Computed values

In the lab, unstrained BaSi2 (Pnma) shows a band gap of 1.3 eV. At the B1WC level, orthorhombic BaSi2 [Pnma] (+1.5% biaxial strain in the (010) plane, other dimensions held) shows a theoretical band gap of 1.6 eV.
According to DFT-LDA, Ni2Ga2Al(11-20) surface [P-3m1, no. 164] (8.0 Å thick) has a theoretical band gap of 0.0 eV.
At the HSE level, NaSCN·2H2O [P-1, no. 2] shows a theoretical band gap of 5.6 eV.
According to HSE, the (11-20) surface of Ni2AgIn2 [P3m1] (4.3 Å film) has a theoretical band gap of 0.0 eV.
According to r²SCAN+rVV10, Sr2GeS4 [P2_1/m, no. 11] has a theoretical band gap of 2.8 eV.
At the GGA-PBEsol level, Al3B3As4Sb2 [P3m1, no. 156] shows a theoretical band gap of 0.0 eV.
At the LAK level, Cd2Zn4S5Te [P3, no. 143] (biaxially strained by -3% in the (0001) plane) shows a theoretical band gap of 2.4 eV.
At the HSE12s level, Au8CuAgIn2 [Pmmm, no. 47] (superlattice with 1/1 periodicity) shows a theoretical band gap of 0.0 eV.
As measured, LiEuPSe4 (Ama2) has a band gap of 2.0 eV. At the HSEsol level, LiEuPSe4 [Ama2, no. 40] shows a theoretical band gap of 1.5 eV.
At the HSE level, Cs3OI [Pm-3m, no. 221] shows a theoretical band gap of 1.5 eV.
According to RPBE, Ba3V4O13 [C2/c, no. 15] (remark: it relaxed far from the starting structure) has a theoretical band gap of 2.9 eV.
According to HSE, Y3GaOS [P2_1/m, no. 11] has a theoretical band gap of 0.0 eV.